Simulation summary

Crystal	Symmetry	System	Theory	Result	lab value
HfSnO3	Pbam	-	a learned potential, harmonic, at constant volume, without any electrons' part, on a structure that the potential relaxed and DFT didn't	lattice specific heat Cv at 298 K (harmonic phonons, ML potential) 102.5 J/(mol K)	-
Ti6In2CN	Fm-3m	-	PBEsol+DMFT	electronic specific-heat coefficient γ 21.33 mJ/(mol K²)	-
Zr2Ta3NbN2	P4mm	(001) biaxial strain, ε = -0.8%	PBEsol+DMFT	electronic specific-heat coefficient γ 10.896 mJ/(mol K²)	-
TiIrAu	C2/m	-	r2SCAN meta-GGA	hull distance 83 meV per atom; energy of cohesion 5.67 eV atom⁻¹; electronic DOS g(EF) 0.53 per eV per atom; unrenormalised electronic heat capacity coefficient 3.78 mJ/(mol K²); ρ_calc 15.28 g/cc; formation energy per atom including spin-orbit coupling -0.599 eV atom⁻¹	-
PrNiGe3	Cmmm	-	ab initio molecular dynamics (r2SCAN, at a learned potential's melting point)	enthalpy of fusion from ab initio molecular dynamics 150.5 kJ/mol; volume change on melting 8.9 %; volume per atom of the crystalline phase at the predicted melting temperature (DFT-MD) 20.05 Å³ per atom; AIMD liquid density at the calculated melting point 6.35 g/cc; mean atomic D_liq at the calculated Tm (ab initio MD) 2.2 10⁻⁵ cm²/s; electronic DOS at EF of the melt from ab initio molecular dynamics at the calculated melting temperature 0.51 per eV and atom	-
niobium monoarsenide (NbAs)	I4_1md	-	PBEsol+DMFT	electronic specific-heat coefficient γ 0.296 mJ/(mol K²)	Sommerfeld coefficient 0.09 mJ/(mol K²) (below 7 K, by thermal relaxation calorimetry, on three single crystals together)
Ca2AgZn2	C2/c	-	r2SCAN meta-GGA	hull distance 45 meV per atom; energy of cohesion 2.26 eV atom⁻¹; electronic DOS g(EF) 0.66 per eV per atom; unrenormalised electronic heat capacity coefficient 7.80 mJ/(mol K²); ρ_calc 4.60 g/cc	-
Ti3Rh	Cmcm	-	PBEsol+DMFT	electronic specific-heat coefficient γ 10.908 mJ/(mol K²)	-
Ba3PdSn3	C2/m	-	r2SCAN meta-GGA	hull distance 70 meV per atom; energy of cohesion 3.63 eV atom⁻¹; electronic DOS g(EF) 0.26 per eV per atom; unrenormalised electronic heat capacity coefficient 4.27 mJ/(mol K²); ρ_calc 5.92 g/cc; formation energy per atom including spin-orbit coupling -0.770 eV atom⁻¹	-
Li6LaPd2	P4/mmm	-	r2SCAN meta-GGA	hull distance 6 meV per atom; energy of cohesion 2.71 eV atom⁻¹; electronic DOS g(EF) 0.40 per eV per atom; unrenormalised electronic heat capacity coefficient 8.46 mJ/(mol K²); ρ_calc 3.69 g/cc	-
RuSiP3O11	R-3c	-	r2SCAN meta-GGA	molar heat capacity at constant volume at 50 K 30 J/(mol K); molar heat capacity at constant volume at 100 K 88 J/(mol K); molar heat capacity at constant volume at 200 K 181 J/(mol K); molar heat capacity at constant volume at 298 K 242 J/(mol K); molar heat capacity at constant volume at 600 K 336 J/(mol K); molar heat capacity at constant volume at 1000 K 373 J/(mol K)	-
WAl	P-6m2	-	DFT (PBEsol)	lowest zone-centre optic mode frequency (negative when imaginary) 183.8 1/cm; mean linear thermal expansivity at room temperature 7.260 ppm/K; linear thermal expansivity normal to the c-axis at room temperature 7.779 ppm/K; linear expansion coefficient α∥c at room temperature 6.224 ppm/K; Grüneisen γ(300 K) 1.842; molar heat capacity at constant pressure and 300 K 46.52 J/(mol K)	-